Formula & Symmetry & Method & Result & measured \\
\hline
MgFeTi$_{4}$O$_{10}$ & No. 38 & HSE06 & maximum absolute site-projected moment within Fe spheres 3.41 Bohr magnetons & - \\
AlV$_{2}$O$_{4}$ & No. 141 & HSE06 & maximum absolute site-projected moment within V spheres 1.83 Bohr magnetons & - \\
Ta$_{2}$VO$_{6}$ & No. 162 & HSE06 & maximum absolute site-projected moment within V spheres 2.33 Bohr magnetons & - \\
Ba$_{2}$Co$_{2}$AlF$_{11}$ & No. 145 & HSE06 & maximum absolute site-projected moment within Co spheres 2.61 Bohr magnetons & - \\
Rb$_{3}$NaCa$_{2}$F$_{9}$ & No. 164 & HSE06 & maximum absolute site-projected moment within F spheres 0.17 Bohr magnetons & - \\
RbAg$_{2}$MnBr$_{8}$ & No. 2 & HSE06 & maximum absolute site-projected moment within Mn spheres 4.50 Bohr magnetons; maximum absolute site-projected moment within Ag spheres 0.19 Bohr magnetons & - \\
Ba$_{3}$Mn$_{2}$ScO$_{9}$ & No. 164 & HSE06 & maximum absolute site-projected moment within Mn spheres 2.56 Bohr magnetons; maximum absolute site-projected moment within O spheres 0.26 Bohr magnetons & - \\
Bi$_{2}$NiGaO$_{6}$ & No. 146 & HSE06 & maximum absolute site-projected moment within Ni spheres 1.72 Bohr magnetons; maximum absolute site-projected moment within O spheres 0.23 Bohr magnetons & - \\
Zn$_{2}$FeAl$_{3}$O$_{8}$ & No. 166 & HSE06 & maximum absolute site-projected moment within Fe spheres 4.04 Bohr magnetons & - \\
K$_{3}$FeCl$_{5}$ & No. 97 & HSE06 & maximum absolute site-projected moment within Fe spheres 3.48 Bohr magnetons & - \\
La$_{3}$Ni$_{2}$O$_{7}$ & No. 139 & HSE06 & maximum absolute site-projected moment within Ni spheres 1.43 Bohr magnetons & La3Ni2O7 (Cmcm): ordered moment 0.66 μB (powder, for Ni, 4 K, muon spin rotation) \\
Ag6IrF12 & R-3 & HSE06 & maximum absolute site-projected moment within Ir spheres 0.55 Bohr magnetons; maximum absolute site-projected moment within Ag spheres 0.22 Bohr magnetons & - \\